Computed values

In experiments on RbO3I (R3m), the band gap is 4.0 eV (powder). At the r2SCAN level, RbO3I [R3m] (remark: doubtful: two programs disagree under PBEsol) shows a calculated E_gap of 3.18 eV.
At the r2SCAN+rVV10 level, triclinic VAuCl₆ [P-1] shows a calculated E_gap of 0.00 eV.
As measured, In2CdSe4 (α, P-42m) has a band gap of 1.61 eV (83 K, indirect, photoconductivity). According to r2SCAN+rVV10, tetragonal In₂CdSe₄ [I-42m] has a calculated E_gap of 1.20 eV.
At the PBE level, tetragonal TiYN₂ [P4/mmm] shows a calculated E_gap of 0.00 eV.
According to DD-r2SCANH with spin-orbit coupling, orthorhombic LuOCl [Amm2] has a calculated E_gap of 7.31 eV.
According to r2SCAN+rVV10, tetragonal Co₂IBr₅ [P4₁2₁2] has a calculated E_gap of 1.38 eV.
According to PBE, AlTa₃C₂ MAX phase has a calculated E_gap of 0.00 eV.
In the lab, unstrained GaAs (F-43m) shows a band gap of 1.43 eV (bulk). At the LDA level, zinc-blende GaAs [F-43m] (under uniaxial strain of +1.2% in the [110] direction) shows a calculated E_gap of 0.42 eV.